Simulation summary

[r2SCAN] BaSrSi4O4N4 [P1] (remark: signs depend on the cell's orientation): e31 coefficient = 0.00 C/m2, e32 coefficient = -0.14 C/m2, e33 coefficient = -0.18 C/m2, e34 coefficient = -0.01 C/m2, e35 coefficient = 0.19 C/m2, e36 coefficient = 0.00 C/m2
[r2SCAN] ErNiAl [P-62m]: imaginary part of the dielectric constant due to interband transitions at 3 eV = 13, imaginary part of the dielectric constant due to interband transitions at 5 eV = 7.0
[HSE06] ordered Li2Si0.5Ge0.5S3 [Cm], under biaxial strain of +3% in the (001) plane, other dimensions fixed: calculated energy band gap = 2.4 eV
[r2SCAN] phenacite-type Li2MoO4: longitudinal sound speed = 4.93 km/s, speed of sound (shear) = 2.48 km/s, Debye characteristic temperature = 344 K
[r2SCAN] HfZrPd2Cu2In2 [P-4m2]: elastic constant C11 = 226 GPa, elastic constant C12 = 75.4 GPa, elastic constant C13 = 132 GPa, elastic constant C33 = 166 GPa, elastic constant C44 = 75.6 GPa, elastic constant C66 = 19.4 GPa
[r2SCAN] Sc2RuIrGa4 [Amm2]: 450 nm reflectance = 47 %, 550 nm reflectance = 51 %, 633 nm reflectance = 55 %, 650 nm reflectance = 56 %
[r2SCAN] K2Si2O5 [Cc]: volume = 15 A^3/atom; vs lab value: volume 15.15 Å³/atom (150 K, diffraction)
[r2SCAN] KNpF6 [Fm-3m]: shortest Np–F bond length = 2.07 angstrom, shortest K–F bond length = 2.64 angstrom
[r²SCAN+rVV10] ordered Mg0.5Cd0.5In2Se4 [R3m]: average atomic basin volume of magnesium from Bader analysis = 6.0 Å^3, average atomic basin volume of cadmium from Bader analysis = 22.2 Å^3, average atomic basin volume of indium from Bader analysis = 18.0 Å^3, average atomic basin volume of selenium from Bader analysis = 32.8 Å^3
[r2SCAN] TaNbMo [Fmm2]: electronic DOS at the Fermi energy = 0.86 per eV per atom
[HSE06 with spin–orbit coupling] Sr4MgRe2O12 [R-3m], n-type carriers: Seebeck coefficient at 300 K and a carrier concentration of 1e+18 cm⁻³ = -710 uV/K, Seebeck coefficient at 300 K and a carrier concentration of 1e+19 cm⁻³ = -511 uV/K, Seebeck coefficient at 300 K and a carrier concentration of 1e+20 cm⁻³ = -314 uV/K, Seebeck coefficient at 300 K and a carrier concentration of 1e+21 cm⁻³ = -129 uV/K
[r2SCAN] Sr3BiO5 [Pm]: density = 5.90 g cm⁻³, cohesive energy (E_coh) = 4.84 eV/atom